At the r2SCAN level, copper magnesium tin selenide (space group I-42m, No. 121) shows a B0 of 59 GPa.

According to r2SCAN, delafossite AgRhO2 (space group R-3m, No. 166) has a dimensionless Fröhlich coupling strength for electrons of 0.155, a conduction-band polaron binding energy of 10 meV, a m*_pol (electron) of 0.49 m_e and an average energy of the polar longitudinal-optic modes of 66 meV.

At the r2SCAN level, C15 ZrFe2 (space group Fd-3m) shows a net spin moment of 1.19 μ_B/atom. In experiments on it, the saturation moment per atom is 1.047 μB (4.2 K, saturation magnetization).

At the r2SCAN level, C1 N1 Nb1 Ta1 (space group Imm2, No. 44) shows a mass per unit volume of 11.19 g/cm³, a mean nearest-neighbour distance of 2.230 Å, a lattice constant a of 2.908 Å, a lattice constant b of 2.915 Å, a length of lattice vector c of 10.51 Å and an average Nb-site bond length (6 nearest neighbors) of 2.272 Å.

At the r2SCAN level, Ca2 N4 Np1 Sc1 (space group P2/m, No. 10) shows an E_hull of 22 meV per atom, an energy of cohesion of 5.59 eV atom⁻¹, a mass per unit volume of 6.26 g/cm³ and a ΔEf with SOC of -1.642 eV atom⁻¹.

According to r2SCAN, Al1 Mg1 Pm3 S7 (space group P63, No. 173) has an E(VB) − E(VB−1) of 0.00 eV.

At the r2SCAN level, Sc4MgRh2Ga (space group R-3m) shows a 3d-projected local density of states at the Fermi level per eV per scandium atom of 0.60, a 4d-projected local density of states at the Fermi level per eV per rhodium atom of 0.30, a 4s-projected local density of states at the Fermi level per eV per gallium atom of 0.041 and a 4p-projected local density of states at the Fermi level per eV per gallium atom of 0.23.

According to ensemble Monte Carlo (on r2SCAN's valleys corrected by HSE06), NaAgGa2O4 (space group P21) (bands: hse06, direction: fastest, kelvin: 300, field: 300, length: 50) has a v_drift (electrons, F = 300 kV/cm) of 2.05 10⁷ cm/s, an average electron energy at 300 kV/cm of 0.286 eV, an average electron velocity over the first 50 nm at 300 kV/cm of 1.90 10⁷ cm/s and an electron drift mobility in the field direction from Monte Carlo simulation of 160 cm²/(V s).

At the r2SCAN+U level, cesium hexafluorocobaltate(IV) (space group Fm-3m, No. 225) shows a Co quadrupolar coupling constant CQ (absolute value) of 147 MHz, a highest Co NQR frequency of 31.6 MHz, an EFG Vzz (F) of 17.9 ×10²¹ V/m² and a F-site field-gradient asymmetry parameter of 0.15.

At the PBEsol level, Ge2 Ti3 (space group P4/mbm, No. 127) shows a net spin moment of 0.00 μ_B/atom.

According to r2SCAN, Au4 Ge2 Y3 (space group C2/m, No. 12) has a distance between the nearest gold and germanium atoms of 2.54 Å, a distance between the nearest yttrium and gold atoms of 3.08 Å and a distance between the nearest yttrium and germanium atoms of 3.10 Å.

According to r2SCAN, Mn1 Ru5 Ti6 (space group Immm, No. 71) has a reflectance at a wavelength of 450 nm of 61 %, a reflectance at a wavelength of 550 nm of 63 %, a reflectance at a wavelength of 633 nm of 59 % and a reflectance at a wavelength of 650 nm of 58 %.